formula & symmetry & case & measured & method & remark & result \\
\hline
ZrGeO$_{4}$ & I4$_{1}$/a, tetragonal & - & - & DFT-LDA & - & calculated minimum direct band gap 4.042 eV \\
TiCaO$_{3}$ & I4/m, tetragonal & cell parameters taken from PbTiO$_{3}$ & unstrained TiCaO3 (orthorhombic perovskite, Pnma): smallest direct gap = 3.5 eV (Gamma-Gamma, approximate) & HSE & - & calculated minimum direct band gap 4.432 eV \\
Ga5Sb3As2 & C2 & - & - & vdW-DF-cx & doubtful: the gap is so narrow that the bands may be crossed or inverted & calculated minimum direct band gap 0.105 eV \\
Cs$_{2}$H$_{2}$Te & C2/c, monoclinic & -1% (010) biaxial strain & - & HSE & - & calculated minimum direct band gap 3.674 eV; total energy per atom referenced to zero strain 0.408 meV per atom; average in-plane normal stress (+ tensile, − compressive) -0.183 GPa \\
2H-MoTe$_{2}$ & - & under an applied pressure of 3 GPa & MoTe2 (P63/mmc) at ambient pressure: smallest direct gap = 1.06 eV (spectroscopic ellipsometry) & HSE & - & calculated minimum direct band gap 1.490 eV \\
ZnCu$_{2}$Ca$_{2}$O$_{2}$S$_{2}$ & I4/mmm, tetragonal & -1.5% (100) biaxial strain & - & HSE & - & calculated minimum direct band gap 2.616 eV \\
wolframite TaInO$_{4}$ & - & - & - & vdW-DF2 & - & calculated minimum direct band gap 3.791 eV \\
SnTa$_{2}$O$_{6}$ & C2/c, monoclinic & (010) biaxial strain, ε$_{∥}$ = -4.5%, ε$_{⊥}$ = 0 & - & DD-RSH-CAM & - & calculated minimum direct band gap 3.189 eV \\